DFT results

formula	space group	experiment	method	result
cinnabar-type HgSe	-	HgSe (F-43m): heat capacity 49.8 J/(mol K) (300 K); HgSe (zinc blende, F-43m): bulk modulus 51.6 GPa (high-pressure elastic constant measurement)	r²SCAN+rVV10	static bulk modulus 25 GPa; bulk modulus at 0 K 25 GPa; bulk modulus at 300 K 21 GPa; heat capacity at constant pressure at 300 K 49.2 J/(mol K); specific heat at 300 K 0.176 J/(g K)
orthorhombic Ba2SiO4	Pnma	heat capacity 134.9 J/(mol K) (298 K)	r²SCAN	static bulk modulus 79 GPa; bulk modulus at 0 K 77 GPa; bulk modulus at 300 K 73 GPa; heat capacity at constant pressure at 300 K 137.2 J/(mol K); specific heat at 300 K 0.374 J/(g K)
monoclinic TeOF2	P21	-	r²SCAN+rVV10	static bulk modulus 29 GPa; bulk modulus at 0 K 28 GPa; bulk modulus at 300 K 24 GPa; heat capacity at constant pressure at 300 K 83.2 J/(mol K); specific heat at 300 K 0.457 J/(g K)
tetragonal Sc4Ge2O	I4/mmm	-	r²SCAN	static bulk modulus 102 GPa; bulk modulus at 0 K 100 GPa; bulk modulus at 300 K 96 GPa; heat capacity at constant pressure at 300 K 164.5 J/(mol K); specific heat at 300 K 0.482 J/(g K); electrons part of heat capacity 2.8 J/(mol K)